Computed values

* K2Co2Cl7 [P21]: r²SCAN+U+rVV10 calculated least direct gap 0.17 eV
* Sr2CmNbO6 [P21/c]: HSE06 calculated least direct gap 4.05 eV, calculated band gap with spin-orbit coupling 3.53 eV
* PtSnO4 [I41md]: HSE06 calculated least direct gap 2.65 eV
* Ca(BF4)2 [R-3]: HSE06 calculated least direct gap 11.00 eV, calculated band gap with spin-orbit coupling 10.99 eV
* RbNaRhCl6 [P312]: r²SCAN+rVV10 calculated least direct gap 0.23 eV
* Cs2WOF6 [Cm]: HSE06 calculated least direct gap 6.79 eV, calculated band gap with spin-orbit coupling 6.64 eV, density 4.76 g/cm³, energy above competing phases -17 meV/atom
* MgFeV(P2O7)2 [P1]: r²SCAN+U calculated least direct gap 1.69 eV
* RbTaBr6 [F-43m]: HSE06 calculated least direct gap 2.78 eV, calculated band gap with spin-orbit coupling 2.60 eV, calculated least direct gap with spin-orbit coupling 2.60 eV
* Rb2HfO3 [Cmcm]: HSE06 calculated least direct gap 5.08 eV, calculated band gap with spin-orbit coupling 5.04 eV, calculated least direct gap with spin-orbit coupling 5.08 eV
* SrCaCd2F8 [I-4m2]: HSE06 calculated least direct gap 6.50 eV, calculated band gap with spin-orbit coupling 6.47 eV
* KInSe2 [C2/c]: PBE calculated least direct gap 1.47 eV; vs lab value: KInSe2 (C2/c): optical gap = 2.71 eV (at an unstated temperature, from a Tauc plot of absorption, on a film)
* Sr2CePaO6 [P21/c]: HSE06 calculated least direct gap 2.97 eV